Simulation summary

| Crystal | Space group | experiment | Functional | Formation enthalpy [eV/atom] |
|---|---|---|---|---|
| AgTaSi2Se6 | P-31c | - | r2SCAN+rVV10 | -0.48 |
| Mn2LiF6 | No. 15 | - | DFT (PBE) | -2.52 |
| 9R-BaMnO3 | R-3m | - | r2SCAN meta-GGA | -2.62 |
| PtRh6Li4Ge6 | No. 229 | - | r2SCAN meta-GGA | -0.49 |
| LiAlSi | F-43m | - | r2SCAN meta-GGA | -0.10 |
| Tl3PO4 (trithallium phosphate) | No. 173 | - | HSE06 hybrid DFT | -1.57 |
| scheelite-type KTcO4 | I41/a | formation enthalpy = -1022 kJ/mol (assessed cycle from measured solution and combustion enthalpies) | r2SCAN+rVV10 | -1.86 |
| BaLi4Na | No. 216 | - | r2SCAN meta-GGA | 0.02 |
| Y2W3Si4 | P21/c | - | DFT (PBE) | -0.54 |
| Au2PdO4 | No. 83 | - | r2SCAN meta-GGA | -0.29 |
| AlW2Sc2C2N | No. 194 | - | r2SCAN meta-GGA | -0.82 |
| Fe2CoPdN | P4/mmm | - | r2SCAN meta-GGA | -0.14 |